PET-OMAD-S (machine-learned potential) run on Sr2AuSb in Fm-3m finished: lowest Γ-point phonon frequency excluding acoustic modes (imaginary reported as negative) = 42.17 cm-1, direction-averaged CLTE at room temperature = 22.99 10⁻⁶/K, heat-capacity-weighted average of the mode Grüneisen parameters at room temperature = 2.060, Cp (300 K) = 102.40 J/(mol K), entropy at 298.15 K = 206.36 J/(mol K)
r²SCAN, harmonic run on MgO in F-43m finished: r2SCAN first phonon gap ω_top/ω_bottom (no gap = 1) = 1.02, vibrational zero-point energy at the r²SCAN level = 75.7 meV atom⁻¹, r2SCAN vibrational entropy at 298 K = 29.0 J/(mol K) [experimental value: MgO (periclase, Fm-3m): standard entropy 26.94 J/(mol K) (298 K)]
r2SCAN run on HfNi4Zn in F-43m finished: E_hull = 21 meV atom⁻¹, energy of cohesion = 4.81 eV/atom, N(EF) = 0.69 per eV per atom, bare linear specific-heat coefficient γb = 9.78 mJ/(mol K²), crystal density = 10.64 g/cm3, ΔEf with SOC = -0.399 eV/atom
r2SCAN run on Sc6CrRh5 in Immm finished: E_hull = 20 meV atom⁻¹, energy of cohesion = 5.45 eV/atom, N(EF) = 0.26 per eV per atom, bare linear specific-heat coefficient γb = 7.4 mJ/(mol K²), crystal density = 6.84 g/cm3
r2SCAN run on Ba2AgZn3 in Fmmm finished: E_hull = 27 meV atom⁻¹, energy of cohesion = 2.12 eV/atom, N(EF) = 0.62 per eV per atom, bare linear specific-heat coefficient γb = 8.82 mJ/(mol K²), crystal density = 5.59 g/cm3
r2SCAN run on LaNiAl5 in P4/mmm, No. 123 finished: E_hull = 131 meV atom⁻¹, energy of cohesion = 4.17 eV/atom, N(EF) = 0.37 per eV per atom, bare linear specific-heat coefficient γb = 6.09 mJ/(mol K²), crystal density = 4.26 g/cm3
PBEsol+DMFT run on TiPt2 in I4/mmm, No. 139 finished: Sommerfeld coefficient = 5.706 mJ/(mol K²)
PBEsol+DMFT run on Ti2TaVN2 in P4mm, No. 99 finished: Sommerfeld coefficient = 11.826 mJ/(mol K²)
r2SCAN run on Sc3Ag2Al in Cmmm finished: E_hull = 0.0 meV atom⁻¹, energy of cohesion = 3.91 eV/atom, N(EF) = 0.72 per eV per atom, bare linear specific-heat coefficient γb = 10.14 mJ/(mol K²), crystal density = 5.27 g/cm3
r2SCAN run on Sc11Si10 in I4/mmm, No. 139 finished: E_hull = 51 meV atom⁻¹, energy of cohesion = 5.14 eV/atom, N(EF) = 0.60 per eV per atom, bare linear specific-heat coefficient γb = 29.4 mJ/(mol K²), crystal density = 3.33 g/cm3
r2SCAN run on Ag6GaAl5 in C2/m, No. 12 finished: E_hull = 41 meV atom⁻¹, energy of cohesion = 3.17 eV/atom, N(EF) = 0.29 per eV per atom, bare linear specific-heat coefficient γb = 8.2 mJ/(mol K²), crystal density = 7.14 g/cm3
r2SCAN run on YIr4Ge6 in I-42m, No. 121 finished: E_hull = 16 meV atom⁻¹, energy of cohesion = 5.60 eV/atom, N(EF) = 0.21 per eV per atom, bare linear specific-heat coefficient γb = 5.3 mJ/(mol K²), crystal density = 11 g/cm3, ΔEf with SOC = -0.505 eV/atom
PBEsol+DMFT run on Ta2Ti3Ir in R-3m, No. 166 finished: Sommerfeld coefficient = 16.530 mJ/(mol K²)
r2SCAN run on ScHf2Ir4Zn in R-3m, No. 166 finished: E_hull = 28 meV atom⁻¹, energy of cohesion = 6.76 eV/atom, N(EF) = 0.44 per eV per atom, bare linear specific-heat coefficient γb = 8.24 mJ/(mol K²), crystal density = 15.77 g/cm3, ΔEf with SOC = -0.906 eV/atom
r2SCAN run on Gd3Al2 in P4_2/mnm, No. 136 finished: E_hull = 0.0 meV atom⁻¹, energy of cohesion = 4.26 eV/atom, N(EF) = 0.52 per eV per atom, bare linear specific-heat coefficient γb = 6.15 mJ/(mol K²), crystal density = 6.58 g/cm3 [experimental value: Gd3Al2 (phase not stated): density 6.549 g/cm³ (X-ray density)]
PBEsol+DMFT run on CdSr2RhO5 in Immm, -2.25% biaxial strain in the (001) plane, other dimensions held finished: Sommerfeld coefficient = 4.932 mJ/(mol K²)
r²SCAN+rVV10 run on a-Si0.461B0.258C0.281:H (11 at.% H, 2.275 g/cc) (remark: a learned potential made the glass) finished: vibrational entropy S_vib at room temperature = 1.41 k_B per atom, ZPE = 110 meV atom⁻¹
r2SCAN run on Mg3Au4Ga2 in C2/m, No. 12 finished: E_hull = 35 meV atom⁻¹, energy of cohesion = 3.17 eV/atom, N(EF) = 0.27 per eV per atom, bare linear specific-heat coefficient γb = 5.67 mJ/(mol K²), crystal density = 10.29 g/cm3, ΔEf with SOC = -0.462 eV/atom
r²SCAN+rVV10 run on cotunnite-type BaBrCl finished: vibrational entropy S_vib at T = 50 K = 25.8 J/(mol K), vibrational entropy S_vib at T = 100 K = 61.2 J/(mol K), vibrational entropy S_vib at T = 200 K = 107.7 J/(mol K), vibrational entropy S_vib at T = 298 K = 136.5 J/(mol K), vibrational entropy S_vib at T = 600 K = 188.4 J/(mol K), vibrational entropy S_vib at T = 1000 K = 226.5 J/(mol K)
PBEsol+DMFT run on BaRu2SiP in I4mm, No. 107 finished: Sommerfeld coefficient = 5.180 mJ/(mol K²)
PBEsol+DMFT run on Pt5Ni4Au in P4/mmm, No. 123 finished: Sommerfeld coefficient = 64.70 mJ/(mol K²)
r2SCAN run on Cu6Sn5 with 5 of 10 Sn atoms replaced by In finished: volume change vs. the unreacted elements = -5.89 %, ΔfH = -0.0632 eV/atom, energy relative to competing phases = -0.023 eV/atom
r²SCAN+U run on CrTaO4 in I4_1md, No. 109 finished: vibrational entropy S_vib at T = 50 K = 4.8 J/(mol K), vibrational entropy S_vib at T = 100 K = 20.4 J/(mol K), vibrational entropy S_vib at T = 200 K = 61.8 J/(mol K), vibrational entropy S_vib at T = 298 K = 100.2 J/(mol K), vibrational entropy S_vib at T = 600 K = 187.2 J/(mol K), vibrational entropy S_vib at T = 1000 K = 259.8 J/(mol K)
r²SCAN+rVV10 run on Ba5In4Bi5 in P4nc, No. 104 finished: E_hull = 9 meV atom⁻¹, energy of cohesion = 3.31 eV/atom, N(EF) = 0.61 per eV per atom, bare linear specific-heat coefficient γb = 20.0 mJ/(mol K²), crystal density = 7.15 g/cm3, ΔEf with SOC = -0.863 eV/atom [experimental value: Sommerfeld coefficient 37.4 mJ/(mol K²) (from 3 to 7 K, from the normal state's heat capacity, on a single crystal)]
PBEsol+DMFT run on ordered RhAl0.5In0.5 in Fm-3m, No. 225, 1:1 superlattice finished: Sommerfeld coefficient = 2.522 mJ/(mol K²)
PBEsol+DMFT at 600 K with a fixed double counting run on Ti8C2N3 in C2/m, No. 12 finished: smaller of the magnetic-ion shares of the valence and conduction band edge states in DMFT, taken as 0 when no gap exists or a wide band sets it = 0.00 %, electronic heat capacity coefficient by DMFT = 18 mJ/(mol K²)
r2SCAN run on K3LiAuO4 in C2/c, No. 15 finished: E_hull = 21 meV atom⁻¹, energy of cohesion = 3.34 eV/atom, N(EF) = 0.80 per eV per atom, bare linear specific-heat coefficient γb = 16.92 mJ/(mol K²), crystal density = 4.36 g/cm3, ΔEf with SOC = -1.259 eV/atom
r2SCAN run on ScZn11 in I41/amd finished: E_hull = 21 meV atom⁻¹, energy of cohesion = 1.84 eV/atom, N(EF) = 0.22 per eV per atom, bare linear specific-heat coefficient γb = 6.2 mJ/(mol K²), crystal density = 7.11 g/cm3
r2SCAN run on Ti5AgSn3 in P6_3/mcm, No. 193 finished: E_hull = 19 meV atom⁻¹, energy of cohesion = 4.33 eV/atom, N(EF) = 0.62 per eV per atom, bare linear specific-heat coefficient γb = 13.14 mJ/(mol K²), crystal density = 7.01 g/cm3, ΔEf with SOC = -0.326 eV/atom
r2SCAN run on LaZrIn2 in Pmmm, No. 47 finished: E_hull = 72 meV atom⁻¹, energy of cohesion = 4.09 eV/atom, N(EF) = 0.58 per eV per atom, bare linear specific-heat coefficient γb = 5.48 mJ/(mol K²), crystal density = 7.35 g/cm3
PET-OMat, harmonic, at constant volume, on a structure that the potential relaxed and DFT didn't run on Y4FeAs4O in I4mm finished: harmonic heat capacity at 298 K by a learned potential = 233 J/(mol K)
r²SCAN+rVV10 run on amorphous Si59Mg27B14 oxynitride with 54% N (remark: a learned potential made the glass) finished: vibrational entropy S_vib at room temperature = 1.48 k_B per atom, ZPE = 105 meV atom⁻¹